r²SCAN with spin-orbit coupling gives CsAuPo (P63/mmc) a r²SCAN bandgap Eg with SOC of 0.52 eV and a r2SCAN topological gap of 0.52 eV.

r²SCAN+rVV10 predicts that Cs6AgSn8 (R-3, #148) has a largest atom-resolved magnetic moment of 0.06 μB, a magnetization of 0.02 T and a spin polarization ratio at the Fermi energy (absolute value) of 78 %.

DFT-LDA gives α-GaN (-3% uniaxial strain along [0001]) a computed minimum direct band gap of 2.010 eV. As measured, unstrained GaN (wurtzite, P63mc) has a band gap of 3.42 eV.

r2SCAN meta-GGA gives Ba3W2O6N2 (R-3m, #166) a calculated density of 6.71 g/cm^3 and an atomisation energy per atom of 6.16 eV per atom.

r2SCAN meta-GGA gives PtSe (R-3) a calculated density of 11.62 g/cm^3, an atomisation energy per atom of 4.23 eV per atom and a Fermi-level density of states of 0.574 per eV per atom.

r²SCAN+D3(BJ) predicts that a 2D sheet of WMoS2Te2 (Cm, #8) (2 layers) has an energy of cleavage of 0.41 J/m².

r2SCAN meta-GGA gives Ir3Cu (P-6m2) (remark: without LO-TO splitting) a highest-frequency Γ mode without LO–TO splitting of 240 cm^-1.

PBE+D3(BJ) gives a 2D sheet of W2SSe3 (C2/m, #12) (1 layer) an energy of cleavage of 0.57 J/m².

r2SCAN meta-GGA gives Li2O (Fm-3m, #225) an ε(0) of 7.0. Experimentally, it has a static permittivity of 8.1 (single crystal, 298 K).

DFT (PBE) predicts that rock salt SrO (-1% biaxial strain in the (001) plane) has a total energy per atom referenced to zero strain of 2.040 meV atom⁻¹ and a mean in-plane stress (negative in compression) of -1.905 GPa.

r²SCAN+rVV10 gives MgZn(OH)4 (P-3m1, #164) an atomic volume of 7.8 Å³ per atom.

r²SCAN gives WSe2 with 30% WS2, doped with 10^19.2 cm⁻³ Nb, grown at 950 °C with anion share 0.7 a log10 of the p-type carrier density in 1/cm³ of 18.76 and a thermodynamic supersaturation of -0.925 eV.

DD-r²SCANH with spin-orbit coupling predicts that KBrO3 (R3m, #160) has an offset of the lowest direct gap above the band gap computed with DD-r²SCANH of 0.00 eV.

r²SCAN+rVV10 gives K2Ta3Cl9 (C2/m, #12) a magnetization M of 0.00 μB/atom.

r2SCAN meta-GGA gives SmCrSe3 (Pnma, #62) (remark: 4f moments left out) a magnetization M of 0.00 μB/atom.

DFT (PBE) gives CdZnS2 (P-4m2, #115) (+1% biaxial strain in the (110) plane) a computed minimum direct band gap of 1.296 eV.

PBE+D3(BJ) predicts that a 2D sheet of 2H-WSSe (2 layers) has an energy of cleavage of 0.64 J/m².

DFT (PBEsol) predicts that KTaO3 (Pm-3m) (-1.2% biaxial strain in the (001) plane) has a softest optical mode frequency at q = 0 (negative if unstable) of -81.20 cm^-1.

DFT-LDA gives a 2D sheet of SnSSe (P3m1, #156) (5 layers) an energy of cleavage of 0.18 J/m².

r2SCAN meta-GGA gives SiSn (P-6m2, #187) (-1.6% biaxial strain in the (0001) plane) a strain perpendicular to the (0001) plane of 0.524 %.

r2SCAN meta-GGA gives β′-AgZn (Pm-3m, #221) a formation energy per atom of -0.03 eV per atom. Experiment gives AgZn (Pm-3m) a formation enthalpy of -0.068 eV/atom.

PET-OMAD-S (machine-learned potential) predicts that delafossite CuAlO2 (R-3m, #166) (-0.5% biaxial strain in the (0001) plane) has a softest optical mode frequency at q = 0 (negative if unstable) of 141.8 cm^-1, an average lattice thermal conductivity at 300 K of 51.44 W/m·K, a κL (⊥ c, 300 K) of 47.68 W/m·K, a lattice thermal conductivity parallel to c (300 K) of 58.95 W/m·K and a mean κ_lat of the monoisotopic crystal at T = 300 K of 52.09 W/m·K. Measurements on unstrained CuAlO2 (delafossite, R-3m) find a thermal conductivity of 3.5 W/(m K) (298 K) and a thermal conductivity of 3.5 W/(m K) (298 K, bulk material).

rigid-ion Morse (force field) gives Ba2TiSnO6 (P4/mmm) (+1.5% uniaxial strain along [110]) a total energy per atom referenced to zero strain of 2.157 meV atom⁻¹ and a uniaxial stress σ (positive in tension) of 3.405 GPa.

r2SCAN meta-GGA predicts that Th2SbTe (R-3m, #166) has an atomic volume of 32.0 Å³ per atom.

PBEsol with the coupling to phonons gives RaBaAu (R3m, #160) a Sommerfeld constant γ of 8.30 mJ/(mol K²).

DFT-LDA predicts that TiCoIrAl (P4mm) (remark: doubtful: it includes the strain energy of another functional's geometry) has a formation energy per atom of -0.71 eV per atom.

r2SCAN meta-GGA predicts that Sr2CuH6 (I4/mmm, #139) has a magnetization M of 0.00 μB/atom.

r2SCAN meta-GGA predicts that CsAu3 (P-62m, #189) has a solar-weighted absorptance of a planar surface of 41 %, a negative of the ratio of the real to the imaginary part of the permittivity at 555 nm of 0.96, a reflectivity at 555 nm of 49 % and a ΔR between polarizations at 555 nm of 58 points.

r²SCAN, averaged at 300 K gives kesterite Ag2ZnGeS4 an avg. mh* of 1.11 m0.

r2SCAN meta-GGA predicts that ThNpF9 (P422, #89) has a computed smallest direct band-gap energy Eg,dir of 0.89 eV.

DFT (PBEsol) gives L10 PdZn (P4/mmm) a direction-averaged ρλ of 10.99 10⁻¹⁶ Ω m², a basal-plane resistivity scaling figure of merit (ρ0λ) of 14.89 10⁻¹⁶ Ω m², a product of resistivity and electron mean free path along the c direction of 7.208 10⁻¹⁶ Ω m², a Hill-averaged Poisson ratio of 0.346, a longitudinal wave velocity of the polycrystalline aggregate of 4.848 km s⁻¹ and a transverse sound velocity vt of the polycrystalline aggregate of 2.355 km s⁻¹.

PET-OMAD-S (machine-learned potential) predicts that Cd4TeSe3 (P-43m, #215) has a transverse sound velocity vt of the polycrystalline aggregate of 1.578 km s⁻¹ and an elastic-constant Debye temperature TD of 171.0 K.